NbO (Pm-3m): theory against experiment

### Lattice constant a
| source | value | notes |
|---|---|---|
| DFT (PBE) | 4.234 Å | calculated |
| DFT (PBEsol) | 4.191 Å | calculated |
| r2SCAN meta-GGA | 4.217 Å | calculated |
| lab | 4.21 Å | X-ray diffraction |
| lab | 4.211 Å | X-ray diffraction |
| lab | 4.211 Å | 298 K |

### Cohesive energy
| source | value | notes |
|---|---|---|
| r2SCAN+rVV10 | 7.07 eV/atom | calculated |
| DFT (PBE) | 7.07 eV/atom | calculated |
| r2SCAN meta-GGA | 6.85 eV/atom | calculated |
| lab | 7.3 eV per atom | heat of atomization of crystalline solid |

### Debye temperature
| source | value | notes |
|---|---|---|
| DFT-LDA | 672.2 K | calculated |
| DFT (PBEsol) | 671 K | calculated |
| MACE-MPA-0 (machine-learned potential) | 525.7 K | calculated |
| AM05 | 668.3 K | calculated |
| r2SCAN meta-GGA | 665 K | calculated |
| DFT (PBE) | 651 K | calculated |
| PET-OMat-S (machine-learned potential) | 597.9 K | calculated |
| PET-OMAD-S (machine-learned potential) | 574.5 K | calculated |
| r2SCAN+rVV10 | 671.7 K | calculated |
| lab | 657 K | ordered defect NaCl, calorimetric, extrapolated to 0 K |

### Density
| source | value | notes |
|---|---|---|
| r2SCAN+rVV10 | 7.28 g/cm³ | calculated |
| DFT (PBEsol) | 7.37 g/cm³ | calculated |
| r2SCAN meta-GGA | 7.23 g/cm³ | calculated |
| DFT (PBE) | 7.15 g/cm³ | calculated |
| lab | 7.3 g/cm³ | cubic, theoretical density |

### Resistivity at 300 K
| source | value | notes |
|---|---|---|
| r2SCAN meta-GGA | 18.43 μΩ cm | calculated |
| DFT (PBEsol) | 14.67 μΩ cm | calculated |
| lab | 21 μΩ cm | 295 K |

### Superconducting temperature
| source | value | notes |
|---|---|---|
| isotropic Eliashberg theory in r2SCAN | 2.4 K | calculated |
| anisotropic Eliashberg theory in r2SCAN | 3.2 K | calculated |
| isotropic Eliashberg theory in PBEsol | 1.4 K | calculated |
| anisotropic Eliashberg theory in PBEsol | 1.9 K | calculated |
| r2SCAN, by Allen and Dynes formula | 2.7 K | calculated |
| r2SCAN meta-GGA | 2.4 K | calculated |
| r2SCAN, by McMillan's formula | 2.6 K | calculated |
| lab | 1.25 K | NaCl structure |

### Thermal expansion at 300 K
| source | value | notes |
|---|---|---|
| PET-OMAD, quasi-harmonic to first order (on a structure that the potential relaxed and DFT didn't), by a learned potential | 5.6 10⁻⁶/K | calculated |
| PBEsol, quasi-harmonic to first order | 5.2 10⁻⁶/K | calculated |
| PBEsol, fully quasi-harmonic | 5.4 10⁻⁶/K | calculated |
| PET-OMAD-S (machine-learned potential) | 5.584 10⁻⁶/K | calculated |
| r2SCAN meta-GGA | 5.4 10⁻⁶/K | calculated |
| DFT (PBEsol) | 4.956 10⁻⁶/K | calculated |
| lab | 4.8 10⁻⁶/K | 295 to 1123 K, quoted in a table |

### Heat capacity at 300 K
| source | value | notes |
|---|---|---|
| PET-OMAD-S (machine-learned potential) | 41.14 J/(K mol NbO) | calculated |
| r2SCAN meta-GGA | 41 J/(K mol NbO) | calculated |
| PBEsol, quasi-harmonic to first order, at constant pressure | 40.6 J/(K mol NbO) | calculated |
| PET-OMAD, quasi-harmonic to first order, at constant pressure (on a structure that the potential relaxed and DFT didn't), by a learned potential | 41.2 J/(K mol NbO) | calculated |
| DFT (PBEsol) | 40.44 J/(K mol NbO) | calculated |
| lab | 9.86 cal/(mol K) | heat capacity, 298 K |

### Entropy at 300 K
| source | value | notes |
|---|---|---|
| PET-OMAD-S (machine-learned potential) | 42.98 J/(K mol NbO) | calculated |
| DFT (PBEsol) | 39.58 J/(K mol NbO) | calculated |
| lab | 48.1 J/(mol K) | standard entropy, 298 K |

### Volume
| source | value | notes |
|---|---|---|
| PET-OMat-S (machine-learned potential) | 12.9 Å³/atom | calculated |
| DFT (PBE) | 12.65 Å³/atom | calculated |
| r2SCAN+rVV10 | 12.43 Å³/atom | calculated |
| HSE06 hybrid DFT | 12.3 Å³/atom | calculated |
| DFT (PBEsol) | 12.27 Å³/atom | calculated |
| PET-MAD-S 1.6 (machine-learned potential) | 12.6 Å³/atom | calculated |
| DFT-LDA | 12.04 Å³/atom | calculated |
| rMS-RPBEl | 12.55 Å³/atom | calculated |
| LAK | 12.91 Å³/atom | calculated |
| MACE-MPA-0 (machine-learned potential) | 12.78 Å³/atom | calculated |
| BEEF-vdW | 12.74 Å³/atom | calculated |
| rev-vdW-DF2 | 12.52 Å³/atom | calculated |
| SOGGA11 | 12.27 Å³/atom | calculated |
| r2SCAN meta-GGA | 12.5 Å³/atom | calculated |
| lab | 12.44 Å³/atom | diffraction |